Simulation summary

Formula & Symmetry & Theory & Remark & Result & lab value \\
\hline
InSc2K3O6 & C2/m & DFT (r2SCAN) & - & electric field gradient (EFG) V_zz at scandium nuclei 2.71 ×10²¹ V/m²; (V_xx − V_yy)/V_zz at the Sc site 0.01; absolute value of the nuclear quadrupole coupling constant of scandium 14.4 MHz; frequency of the uppermost Sc NQR line 3.09 MHz; electric field gradient (EFG) V_zz at indium nuclei 6.16 ×10²¹ V/m²; (V_xx − V_yy)/V_zz at the In site 0.02 & - \\
Li3Y2PuTe6 & C2/m & r2SCAN+rVV10 & - & effective electron mass in the b direction 5.8 mₑ; electron mass parallel to the a-axis 17 mₑ & - \\
Sn3S4 & R-3m & r2SCAN with spin–orbit coupling & The undoped crystal's own electrons and holes change the coefficient by 10 μV/K or more up to 10²¹ per cm³ at 300 K, up to 10²¹ at 600 K and up to 10²¹ at 900 K, and the second set's often at heavier doping and lower temperature too. Those values hang on the overlap, and on giving electrons and holes the same relaxation time. r2SCAN can close a real gap. HSE06 gives these bands no gap & intrinsic Seebeck coefficient at 300 K with DOS scattering -4 μV/K; intrinsic Seebeck coefficient at 600 K with DOS scattering 8 μV/K; intrinsic Seebeck coefficient at 900 K with DOS scattering 17 μV/K & - \\
TiLi2Rb2S4 & P4_2/mcm & r2SCAN+rVV10 shifted to the HSE06 gap & - & n(E ⊥ c) at 589 nm 2.11; refractive index for 589 nm light polarised parallel to the c-axis 2.10 & - \\
Ag(C8H6ON4S)(PF6) & Cm & r2SCAN+rVV10 & - & cell volume per atom 11 Å3/atom & volume 11.28 Å³/atom (273 K, diffraction) \\
Pt6La2Si & P-3m1 & DFT (r2SCAN) & - & (V_xx − V_yy)/V_zz at the La site 0.00; electric field gradient (EFG) V_zz at silicon nuclei -2.55 ×10²¹ V/m²; (V_xx − V_yy)/V_zz at the Si site 0.00 & - \\
Zn2Ti3O8 & P4332 & GW (G₀W₀@r2SCAN) & - & calculated VBM–CBM gap 4.7 eV & - \\
La4Nb6O19 & I23 & DFT (r2SCAN) & the magnetic order is undecided & magnetic moment 0.1 μB per atom & - \\